Simulation summary

Crystal	Symmetry	System	Functional	Remark	Volume [Å³/atom]	measured
KBiCu2F8	I422, #97	-	DFT-r2SCAN	-	14.2	-
Hf3ZrN	Pm-3m, #221	-	r2SCAN+D3(BJ)	-	18.1	-
Ti6InBi	P-6m2	-	PET-MAD-S 1.6 (machine-learned potential)	-	18.3	-
WFe4	I4/m, #87	-	r2SCAN+rVV10	doubtful	11.1	-
SrCrC2	P63/mmc	-	DFT-PBEsol	-	12.7	-
LuAuGe	P63mc, #186	-1% [1-100] uniaxial strain	PET-OMAD-S (machine-learned potential)	-	19.4	unstrained LuAuGe (P63mc): volume = 19.68 Å³/atom (diffraction)
K2CaPbBr6	Fm-3m, #225	-	DFT-PBEsol	-	37.9	-
Ba2Ga2TaNbO10	P-1, #2	-	DFT-PBEsol	-	14.3	-
velikite (Cu2HgSnS4)	-	-	vdW-DF	-	24.0	-
KSr3Cd2Ga3Ge18	R3, #146	-	r2SCAN+rVV10	-	23.3	-
C34H32CoN6O6	P-1	-	r2SCAN+rVV10	-	9.2	-
Co2Nb4MoSe12	C2/m, #12	-	r2SCAN+rVV10	-	21.4	-
Ca2(O2)F2	C2/m	-	r2SCAN+rVV10	-	13.1	-
ZnSbAs	P3m1, #156	-1.5% equibiaxial strain in (0001)	DFT-r2SCAN	-	21.2	-
Ga2AlPAs2	I-4m2, #119	under 2 GPa	DFT-r2SCAN	-	21.4	-
rutile hafnia	-	-	SevenNet-0 (machine-learned potential)	-	12.7	HfO2 (P21/c): volume = 11.53 Å³/atom (diffraction)